Computed values

Within DFT-r2SCAN, stannite Cu2MnSnS4 (I-42m) is found to have a magnetic moment of 0.00 μB per atom. In the lab, Cu2MnSnS4 (I-42m) shows a saturation moment per atom of 0.5875 μB (in a saturating field, 1.4 K, vibrating-sample magnetometry).

Within DFT-r2SCAN, Zn$_{6}$Au$_{3}$Rh (P2$_{1}$/m, #11) is found to have a mean Bader basin volume (Rh) of 17.6 Å³, a mean Bader basin volume (Au) of 20.1 Å³ and a mean Bader basin volume (Zn) of 12.0 Å³.

ZrCo$_{2}$Ge$_{2}$ (I4/mmm, #139) was studied in DFT-r2SCAN, where its lattice constant a equals 3.794 Å, its lattice constant c equals 9.983 Å, its density equals 8.191 g/cm³, its mean distance to the nearest neighbour equals 2.418 Å and its mean distance from Zr to its 16 nearest neighbours equals 3.041 Å.

NiGdP$_{2}$ (P4/nmm, #129) was studied in EV93, where its magnetic moment equals 1.78 μB per atom.

Within r2SCAN+DMFT at 600 K, Tl3CdNi4O14 (R-3m) (double counting: following, bands: r2scan, kelvin: 600) is found to have a magnetic ions' share of the states at the poorer edge of the gap by DMFT, taken as 0 if there is no gap or a wide band sets it of 0.00 %.

Within r2SCAN+rVV10, Sc$_{4}$GeN$_{3}$ (P6$_{3}$/mmc, #194) is found to have a volume of 13.2 Å³ per atom.

Sn$_{3}$AgSe$_{4}$ (Cmmm, #65) was studied in Eliashberg theory (on r2SCAN's linear response, with PBEsol's spin-orbit correction), where its Sommerfeld coefficient γ in r2SCAN, with any correction for spin-orbit coupling equals 15.77 mJ/(mol K²), its superconducting temperature by anisotropic Eliashberg theory in r2SCAN, with any correction for spin-orbit coupling equals 6.5 K, its electron-phonon coupling λ in r2SCAN, with any correction for spin-orbit coupling equals 1.07, its superconducting temperature by isotropic Eliashberg theory in r2SCAN, with any correction for spin-orbit coupling equals 6.2 K, its spread of the superconducting gap over the Fermi surface in r2SCAN, with any correction for spin-orbit coupling equals 37 % and its London penetration depth without defects in r2SCAN, with any correction for spin-orbit coupling equals 80 nm.

Within DFT-HSE06, GaRhO3 (C2/m) is found to have a theoretical least direct gap of 3.10 eV, a density of 6.70 g/cm³ and an energy above competing phases of 18 meV/atom.